Calculated properties

## BaSrAg2P2 in P-3m1, holes
HSE06+SOC results
thermopower at 600 K for a doping level of 1e+18 cm⁻³: 473 μV/K
thermopower at 600 K for a doping level of 1e+19 cm⁻³: 281 μV/K
thermopower at 600 K for a doping level of 1e+20 cm⁻³: 113 μV/K

## Sm3Cu4Ge4 in Immm
DFT (r2SCAN) results
Im ε_inter at ħω = 0.5 eV: 32
Im ε_inter at ħω = 0.75 eV: 20
Im ε_inter at ħω = 1 eV: 15
Im ε_inter at ħω = 1.25 eV: 14
Im ε_inter at ħω = 1.5 eV: 24
Im ε_inter at ħω = 2 eV: 16

## SnP4S7 in P-3m1
SCAN+rVV10 results
density of states within about 0.4 eV of the Fermi energy: 0.243 states/eV per atom

## Sr-Au-Ga compound Sr3Au4Ga2 in C2/m
DFT (r2SCAN) results
color coordinate L*: 78
color coordinate a*: 2
yellowness (b*): 4
metric chroma C*ab: 4

## Fm-3m Ag(100) on I4/mmm SnF4(001)
r2SCAN+rVV10 results
closest atomic contact across the interface: 2.53 angstrom
interface dipole: -2.63 eV

## Ti-Hf compound Ti3Hf in P6_3/mmc
hybrid DFT (HSE06) results
volume per atom: 18.6 Å³/atom

## Ca2ZnSbAs in P2_1/m
r2SCAN+rVV10 results
Ca phonon band center: 157 1/cm
Zn phonon band center: 139 1/cm
Sb phonon band center: 99 1/cm
As phonon band center: 153 1/cm

## alabandite (MnS)
vdW-DF-cx results
volume per atom: 15.8 Å³/atom
experimental value: volume = 17.82 Å³/atom (diffraction)

## HfNb2Ir in F-43m
DFT (r2SCAN) results
reflectance trough wavelength: 620 nm
R at the reflectance dip: 59 %

## AgBiMoO5 in C2/c
r2SCAN shifted to the HSE06 gap results
calculated excess of the optical onset over the energy gap: 0.12 eV
direct absorption onset at α = 10 μm⁻¹: 3.33 eV
absorption coefficient at 589 nm from direct transitions: 6.2 per μm
limiting efficiency of a 0.5-micrometre-thick solar cell based on the direct absorption spectrum: 26.5 %

## thulium rhenium oxide (Tm6ReO12) in R-3
DFT (r2SCAN) results
bulk elastic modulus: 168 GPa

## Fe2Se3 in C2/m
DFT (r2SCAN) results
r.m.s. amplitude of vibration of iron parallel to the a axis at 298 K: 0.125 angstrom
rms displacement of Fe along the b axis at 298 K: 0.125 angstrom
rms displacement of Fe along c at 298 K: 0.122 angstrom
r.m.s. amplitude of vibration of selenium parallel to the a axis at 298 K: 0.113 angstrom
rms displacement of Se along the b axis at 298 K: 0.094 angstrom
rms displacement of Se along c at 298 K: 0.107 angstrom

## magnesium chloride (MgCl2) in P4_2/mnm
DFT (r2SCAN) results
mass per unit volume: 2.41 g/cm3
energy relative to competing phases: 26 meV per atom
E_coh: 3.57 eV atom⁻¹
experimental value: MgCl2 (R-3m): cohesive energy = 247.4 kcal/mol (298 K); MgCl2 (chloromagnesite, R-3m): density = 2.325 g/cm³

## actinium magnesium silver phosphide (AcMgAgP2) in P3m1
DFT (r2SCAN) results
volume per atom: 23.5 Å³/atom

## C12H20N14Ni in P-1
r2SCAN+rVV10 results
electric field gradient Vzz at Ni: 4.88 ×10²¹ V/m²
asymmetry parameter η of the Ni EFG tensor: 0.29
Ni quadrupolar coupling magnitude: 19.1 MHz
max. NQR freq. (Ni): 9.69 MHz

## CuI in Cmcm, (041) surface
r2SCAN+rVV10 results
surface energy: 0.15 J/m^2